DFT results

| compound | symmetry | system | method | remark | result | experimental value |
|---|---|---|---|---|---|---|
| orthorhombic BaC2N4Zn | Pbca, No. 61 | - | r²SCAN shifted to the HSE06 gap | - | refractive index along the a axis at 589 nm 1.91; refractive index n_b at 589 nm 1.82; index of refraction for c-polarized light (589 nm) 2.00 | - |
| trigonal AgZnGaF6 (silver zinc gallium fluoride) | P-31c, No. 163 | at 300 K | r2SCAN | - | κ_L ∥ a (within one 100 nm grain) 1.8 W/(m·K); lattice contribution to the thermal conductivity along b within one grain of size 100 nm 1.8 W/(m·K); lattice thermal conductivity along the c axis within a single 100 nm grain 0.87 W/(m·K) | - |
| C5H8ClN5O6 | P-1 | - | r²SCAN+rVV10 | - | average Bader volume of C 6.2 Å^3; average Bader volume of H 2.8 Å^3; average Bader volume of O 15.9 Å^3; average Bader volume of N 14.1 Å^3; average Bader volume of Cl 5.3 Å^3 | - |
| tetragonal V14MoAu intermetallic | P4/mmm, No. 123 | - | r2SCAN | - | magnetic moment 0.00 μ_B/atom | - |
| rhombohedral Li3BaReN3 (lithium barium rhenium nitride) | R-3, No. 148 | - | r2SCAN | - | abs(C_Q) for Ba 84.8 MHz; highest zero-field quadrupole resonance frequency of the Ba nuclei 42.4 MHz; principal EFG component V_zz at the Re site 2.84 ×10²¹ V/m²; Re-site field-gradient asymmetry parameter 0.00; abs(C_Q) for Re 133 MHz; highest zero-field quadrupole resonance frequency of the Re nuclei 39.9 MHz | - |
| C11H16BrN | P21 | - | r²SCAN+rVV10 | - | average Bader volume of C 10.2 Å^3; average Bader volume of H 6.4 Å^3; average Bader volume of N 9.0 Å^3; average Bader volume of Br 42.8 Å^3 | - |
| tetragonal BST50 | P4/mmm, No. 123 | neutral vacancy on the Sr sublattice (V(Sr)), Sr-rich | r2SCAN | - | ΔE_f 9.61 eV | - |
| monoclinic Ba2Mg3Ga2 intermetallic | C2/m, No. 12 | - | r2SCAN | - | product of resistivity and electron mean free path along the least favourable axis 41.3 ×10⁻¹⁶ Ω m²; spin polarization P of the electric current 8 % | - |
| tetragonal VRu4Ga3 intermetallic | I4/mmm, No. 139 | - | r2SCAN | - | ε″ (interband, 3 eV) 25; ε″ (interband, 5 eV) 9.1 | - |
| rhombohedral Ca3NpO6 (calcium neptunium oxide) | R-3, No. 148 | - | r²SCAN+U | - | energy above the hull (EAH) 0.0 meV/atom; ρ 4.99 g/cc | - |
| tetragonal YMnNiSi2 (yttrium manganese nickel silicide) | I-4m2, No. 119 | - | r2SCAN | - | unscreened free-carrier plasma energy ħω_p 3.98 eV; minimum principal-axis bare plasma energy ħω_p,min 3.55 eV; energy of the lowest-lying plasmon 16.59 eV; solar absorptance α_s (opaque) 50 %; luminous transmittance T_lum for a 10 nm thin film 28 %; width of the hyperbolic region 0.00 eV | - |
| Sr4CaO5 | I4/m | (110) surface, ending in SrO over CaO, from the bulk band edges | r2SCAN | - | surface electron affinity χ 0.05 eV | - |
| orthorhombic AlAsMgSe | Pmm2, No. 25 | temperature: 300 | HSE06 | - | largest eigenvalue of the κ_l tensor at 300 K (HSE06 + BTE) 23.19 W/(m·K); mean phonon thermal conductivity κ_ph at 300 K for isotopically pure material (Boltzmann transport, HSE06) 18.01 W/(m·K); Γ_4ph/Γ_total of heat-carrying modes (300 K, BTE, HSE06) 13.6 %; mean free path above which phonons carry half of the heat at 300 K (Boltzmann transport, HSE06) 125.6 nm; lattice thermal conductivity along the a axis at 300 K from the Boltzmann transport equation with HSE06 23.19 W/(m·K); b-axis lattice thermal conductivity at 300 K (HSE06, phonon BTE) 12.42 W/(m·K) | - |
| monoclinic lutetium oxide | C2/m, No. 12 | - | r²SCAN0 | - | cell volume per atom 12.9 Å³ per atom | Lu2O3 (I213): volume = 13.94 Å³/atom (diffraction) |
| tetragonal Ba5ZnIn4 intermetallic | P4/mmm, No. 123 | - | r2SCAN | - | bare plasma frequency ω_pl 3.76 eV; Fermi-surface rms average of v_F 5.09 ×10⁵ m/s; resistivity–mean free path product (ρλ) 19.9 ×10⁻¹⁶ Ω m²; minimum plasma frequency 2.75 eV; maximum Drude plasma frequency 4.17 eV; figure of merit ρλ along the optimal transport axis 16.5 ×10⁻¹⁶ Ω m² | - |
| monoclinic CoF4FrO2Ta | C2, No. 5 | - | r²SCAN+U | - | magnetic moment 0.00 μ_B/atom | - |
| tetragonal MgAl2Te4 (magnesium aluminum telluride) | I-4, No. 82 | - | r²SCAN+rVV10 | - | modulus of rigidity 17.1 GPa; Young's modulus 43.6 GPa; transverse contraction ratio 0.27; ρ 4.33 g/cc; bulk modulus (K) 31.7 GPa; universal anisotropy index A^U 1.1 | - |
| Fe2PdPt4Cu | P4mm | - | r2SCAN | - | bulk modulus B 218 GPa | - |
| monoclinic B2Na4O5 | C2/c, No. 15 | - | HSE06 | - | cell volume per atom 13.0 Å³ per atom | volume = 11.42 Å³/atom (diffraction) |
| monoclinic Ag2CoGe2Te5 | Cm, No. 8 | - | r²SCAN+rVV10 | - | cell volume per atom 25.8 Å³ per atom | - |
| In2O3 | Ia-3 | Br migration by the interstitial mechanism, bixbyite, charge -1 | HSE06 | In r2SCAN a form with the displaced host atom further from the guest, or the host further rearranged, lies up to 0.3 eV below the lowest compact form | 3D migration energy barrier E_m 1.89 eV | - |
| orthorhombic rubidium peroxide(101) surface | Immm, No. 71 | Rb-terminated, with 2 O beneath, from the bulk band edges | r2SCAN | The ionisation energy lies outside the usual range, so it may be wrong | valence band maximum below the vacuum level 1.75 eV | - |
| monoclinic Sr2ZnBiN (strontium zinc bismuth nitride) | P21/m, No. 11 | (100) face, N-terminated, with 2 Sr beneath | r²SCAN+rVV10 | - | calculated E_g,surf 0.34 eV | - |
| cubic ScCu4Ag intermetallic | F-43m, No. 216 | - | r2SCAN | - | L* 81; colour parameter a* 2; CIELAB b* 6; C*_ab 6 | - |